Simulation summary

formula	symmetry	system	functional	remark	result	measured
CsH2I	Pmmn	(001) plane strained biaxially by +2.4%	r²SCAN	-	calculated smallest direct gap 4.930 eV	-
CdHg2S3(100) surface	I-4m2	film thickness 4.1 Å	HISS+SOC	-	calculated smallest direct gap 2.679 eV	-
ordered SnS0.25Te0.75	C2/m	-	r²SCAN	doubtful: the gap is so narrow that the bands may be crossed or inverted	calculated smallest direct gap 0.035 eV	-
ordered TiRhSb0.75As0.25	P-43m	-	DD-PBE0	-	calculated smallest direct gap 1.078 eV; median energy of the optical transitions 3.421 eV	-
RbSnCl2I	P21/m	-	LDA	-	calculated smallest direct gap 2.042 eV	-
PbBi2SnO6	R3	-	HSE06	-	calculated smallest direct gap 3.552 eV	-
HRhSe2	Pmn21	-	r²SCAN	-	calculated smallest direct gap 0.492 eV	-
Li2NaInCl6	R3	-	GW (G₀W₀@HSE06)	-	calculated smallest direct gap 6.871 eV	-
CsVCl6	F-43m	-	HSE06	-	calculated smallest direct gap 2.165 eV	-
SrAu2F12	P-4m2	-	SG4	-	calculated smallest direct gap 1.911 eV	-
C2H6Zn	P21/c	-	revM06	-	calculated smallest direct gap 7.160 eV	-
AuNbS3	P21/m	-	r2SCAN+D3(BJ)	-	calculated smallest direct gap 0.365 eV	-
ordered Ge0.5Si0.5C	R3m	-	PBEsol	-	calculated smallest direct gap 1.948 eV	-
CaSnN2	Pmmn	-	HLE17	-	calculated smallest direct gap 1.272 eV	CaSnN2 (R-3m): band gap = 2.3 eV (UV-vis diffuse reflectance)
FrBiBr6	R-3	-	r2SCANh+SOC	-	calculated smallest direct gap 1.036 eV	-
CdSnSeO6	P312	-	HSE06	-	calculated smallest direct gap 3.201 eV	-
ordered Sc0.25Ga0.25Al0.5N	Pmm2	-	HSE06	-	calculated smallest direct gap 3.827 eV	-
RbZn2Cl5	C2	-	SOGGA	-	calculated smallest direct gap 4.213 eV	-
ordered MgS0.2Te0.8(100) surface	I-4m2	film thickness 9.0 Å	r²SCAN	doubtful: the cells may differ in a second way, such as a distortion that only some of them made, so their differences needn't come from the stated change	calculated smallest direct gap 2.985 eV	-
Ca2OsO6	P-3	at the lattice parameters of Sr2OsO6	HSE06	-	calculated smallest direct gap 1.981 eV	-
ordered In1.5Al0.5O3	P-6m2	[11-20] axis strained uniaxially by +0.8%	r²SCAN	-	calculated smallest direct gap 2.182 eV	-
Cd3SnTe4	I-42m	-	r2SCAN+SOC	-	calculated smallest direct gap 1.586 eV	-
CaAl2Bi2	P63/mmc	-	HSE12	-	calculated smallest direct gap 0.286 eV	-
Mg5ZnO6	R32	(0001) plane strained biaxially by -1%	LDA	-	calculated smallest direct gap 2.919 eV	-
trigonal elemental selenium	P3121	-	HSE12	-	calculated smallest direct gap 2.058 eV	smallest direct gap = 1.95 eV (at an unstated temperature)
LiMgHgP	F-43m	-	HSE06	-	calculated smallest direct gap 0.380 eV	-
Pb4ZnSeTe4	Cm	-	revM06	-	calculated smallest direct gap 2.362 eV	-
YLu3O8	Cm	-	HSE06	-	calculated smallest direct gap 5.938 eV	-
β-cristobalite silicon(IV) oxide	I-42d	-	SG4	-	calculated smallest direct gap 5.954 eV	SiO2 (P42/mnm): optical gap = 8.75 eV (single crystal, 290 K, optical absorption threshold)
NaRhSe2	R-3m	-	v2-sregTM	-	calculated smallest direct gap 0.968 eV	-
In2B3N5	I-4m2	at 2 GPa	PBEsol	-	calculated smallest direct gap 0.589 eV	-
ordered KAl0.5Ga0.5Te2	I-42m	-	r2SCAN+D3(BJ)-ATM	-	calculated smallest direct gap 1.595 eV	-